Simulation summary

| Formula | Symmetry | experiment | Theory | Result |
|---|---|---|---|---|
| KNaSmTaO5 | P4/nmm | - | r²SCAN | shear elastic modulus 42.5 GPa; tensile modulus 110 GPa; lateral contraction ratio ν 0.29; mass density 5.90 g cm⁻³; bulk modulus B 84.1 GPa; AU 0.74 |
| MgBe7S8 | #5 | - | r²SCAN | shear elastic modulus 57 GPa; tensile modulus 142 GPa |
| La3Zn2Al | P-3m1 | - | r²SCAN | shear elastic modulus 26.5 GPa; tensile modulus 67.2 GPa; lateral contraction ratio ν 0.27; mass density 5.90 g cm⁻³; bulk modulus B 48.3 GPa; AU 1.0 |
| HfFe4Al8 | #139 | - | r²SCAN | shear elastic modulus 95.8 GPa; tensile modulus 231 GPa; lateral contraction ratio ν 0.21; mass density 5.64 g cm⁻³; bulk modulus B 132 GPa; AU 0.34 |
| CaIr2O6 | #162 | - | r²SCAN | shear elastic modulus 48 GPa; tensile modulus 126 GPa |
| Sr2Ru3O10 | #2 | - | r²SCAN | shear elastic modulus 29 GPa; tensile modulus 77 GPa |
| Ca3Zn4Si4 | #71 | - | r²SCAN | shear elastic modulus 51.0 GPa; tensile modulus 123 GPa; lateral contraction ratio ν 0.20; mass density 3.83 g cm⁻³; bulk modulus B 67.3 GPa; AU 0.35 |
| Sc3Ru5Si2 | #127 | - | r²SCAN | shear elastic modulus 84.9 GPa; tensile modulus 220 GPa; lateral contraction ratio ν 0.29; mass density 7.50 g cm⁻³; bulk modulus B 176 GPa; AU 0.07 |
| MnGaIrO6 | #15 | - | r2SCAN+U | shear elastic modulus 84.7 GPa; tensile modulus 214 GPa; lateral contraction ratio ν 0.26; mass density 7.39 g cm⁻³; bulk modulus B 133 GPa; AU 0.74 |
| ordered Rb2AuSb0.5P0.5 | #38 | - | r2SCAN+rVV10 | shear elastic modulus 7.7 GPa; tensile modulus 20.6 GPa; lateral contraction ratio ν 0.34; mass density 5.48 g cm⁻³; bulk modulus B 20.1 GPa; AU 3.3 |
| LaAg5Al2 | Immm | - | r²SCAN | shear elastic modulus 23.6 GPa; tensile modulus 64.6 GPa; lateral contraction ratio ν 0.37; mass density 7.54 g cm⁻³; bulk modulus B 81.4 GPa; AU 2.0 |
| Ca2PdO4 | #55 | - | r²SCAN | shear elastic modulus 64.9 GPa; tensile modulus 166 GPa; lateral contraction ratio ν 0.28; mass density 4.79 g cm⁻³; bulk modulus B 125 GPa; AU 0.37 |
| Y3Pd4Zn4 | #71 | - | r²SCAN | shear elastic modulus 20.9 GPa; tensile modulus 58.7 GPa; lateral contraction ratio ν 0.40; mass density 7.67 g cm⁻³; bulk modulus B 102 GPa; AU 3.8 |
| TaRh3Zn2 | #65 | - | r²SCAN | shear elastic modulus 76.7 GPa; tensile modulus 206 GPa; lateral contraction ratio ν 0.34; mass density 12.1 g cm⁻³; bulk modulus B 214 GPa; AU 0.88 |
| Lu5Ru2O12 | C2/m | - | r²SCAN | shear elastic modulus 84.8 GPa; tensile modulus 220 GPa; lateral contraction ratio ν 0.30; mass density 8.98 g cm⁻³; bulk modulus B 183 GPa; AU 0.39 |
| calcium neptunate | #12 | - | r2SCAN+rVV10 | shear elastic modulus 64 GPa; tensile modulus 167 GPa |
| Ge2MoO5 | #14 | - | r2SCAN+rVV10 | shear elastic modulus 12 GPa; tensile modulus 30 GPa |
| SrGa12O19 | P63/mmc | - | r²SCAN | shear elastic modulus 85.2 GPa; tensile modulus 224 GPa; lateral contraction ratio ν 0.31; mass density 6.15 g cm⁻³; bulk modulus B 195 GPa; AU 0.19 |
| R-niobia | - | Nb2O5 (P2/m): shear modulus 58.5 GPa (polycrystal, 295 K, sonic resonance); Nb2O5 (phase not stated): Young's modulus 180 GPa (298 K) | r²SCAN | shear elastic modulus 55 GPa; tensile modulus 148 GPa |
| Bi2Nb3S6 | #193 | - | r²SCAN | shear elastic modulus 27 GPa; tensile modulus 73 GPa |
| Fe2TaAl | P4/mmm | - | r²SCAN | shear elastic modulus 160 GPa; tensile modulus 392 GPa |
| zinc aluminum selenide | #112 | - | r²SCAN | shear elastic modulus 9 GPa; tensile modulus 23 GPa |
| ordered Sn0.5Ge0.5Te | #160 | - | r2SCAN+rVV10 | shear elastic modulus 24 GPa; tensile modulus 58 GPa |
| Sr2Ti4O9F2 | #12 | - | r²SCAN | shear elastic modulus 61.2 GPa; tensile modulus 159 GPa; lateral contraction ratio ν 0.30; mass density 4.36 g cm⁻³; bulk modulus B 125 GPa; AU 0.61 |